Computed values

## HfTi2N3 (hafnium titanium nitride) in I4/mmm
LAK results
computed band gap: 0.00 eV

## BN in P-6m2, +3% biaxial strain in the (0001) plane, other dimensions held
GW (G₀W₀@PBE) results
computed band gap: 5.69 eV
observed: unstrained BN (P-6m2): optical gap = 6.04 eV (deep-UV cryogenic micro-photoluminescence of the exciton)